r2SCAN+rVV10 predicts that Cmcm CrB(010) on P2/c ScNbO4(110) (remark: this method failed a lab check: work of separation) has a work of separation of 2.31 J/m². PET-OMat-S (machine-learned potential) predicts that Na2InBiI6 (space group #146) has an elastic constant C44 of 5.57 GPa, a Poisson's ratio (Hill average) of 0.340, a longitudinal speed of sound in a polycrystal of 2.049 km/s, a transverse speed of sound in a polycrystal of 1.009 km/s and an elastic Debye temperature of 95.84 K. r²SCAN predicts that Co14IrPt (space group #123) has a net moment of 1.75 μB per atom. r²SCAN predicts that BaMgCuGe2 (space group #119) has a states at the Fermi level per eV per atom of its element (Ba 5d) of 0.25, a states at the Fermi level per eV per atom of its element (Cu 3d) of 0.12, a states at the Fermi level per eV per atom of its element (Ge 4s) of 0.020 and a states at the Fermi level per eV per atom of its element (Ge 4p) of 0.43. r2SCAN+rVV10 predicts that Cd(0001) on NiSi2(111) (fluorite structure) has a work of separation of 1.27 J/m², a work of adhesion (at most twice the metal's surface energy) of 0.92 J/m², a contact angle of 0 degrees and a spacing of 2.54 Å. r2SCAN with HSE06 band edges predicts that a F atom occupying an O lattice site (FO) in Hf2ON2 (space group #139) has a transition level below conduction band (+1/0) of 0.04 eV. SevenNet-0 (machine-learned potential) gives gallium arsenate (GaAsO4) (space group #141) an energy of formation of -1.32 eV per atom. Measurements on GaAsO4 (P3121) find a formation enthalpy of -240.6 kcal/mol (298 K). r²SCAN predicts that KNi2In9 (20-21) (space group #191) (non-spin-polarized) has a surface energy of 0.53 J/m². r²SCAN predicts that Rb2Sc2Bi2Se (space group #139) has a density of states within about 0.2 eV of the Fermi level of 0.212 states/eV per atom. HSE06 gives Li3MoO3F3 (space group #146) (at p = 4.5 GPa) a computed band gap of 5.68 eV. r2SCAN+rVV10 gives C12H36Cl2P4W (space group #121) a mean Bader charge (W) of 1.18 e, a mean Bader charge (C) of -0.64 e, a mean Bader charge (P) of 1.66 e, a mean Bader charge (H) of 0.03 e and a mean Bader charge (Cl) of -0.69 e. r2SCAN+rVV10 gives Tl5CrSe4 (space group C2/m) a net moment of 0.00 μB per atom. r²SCAN predicts that a-Ga0.7Zn0.3O1.35 (remark: a learned potential made the glass) has a static dielectric constant of 11.820. r²SCAN predicts that YAg3P2S8 (001) (space group #15) (P termination above 2 S and S, from the bulk band edges) has a surface ionization energy of 5.60 eV. GFN1-xTB (tight binding) predicts that 1T-titanium disulfide (+1% uniaxial deformation along [11-20]) (remark: doubtful: it relaxed to a cell whose proportions differ from the given one's by over 8%) has a volume of 17.4 Å³ per atom. When unstrained TiS2 (P-3m1) is measured, the volume is 19.14 Å³/atom (diffraction). DD-RSH-CAM gives a N atom occupying an O lattice site (NO) in Pb2(BO3)Br (space group #150) a transition level above valence band (+1/0) of 1.01 eV, a transition level below conduction band (+1/0) of 4.24 eV, a transition level above valence band (0/-1) of 2.33 eV and a transition level below conduction band (0/-1) of 2.93 eV.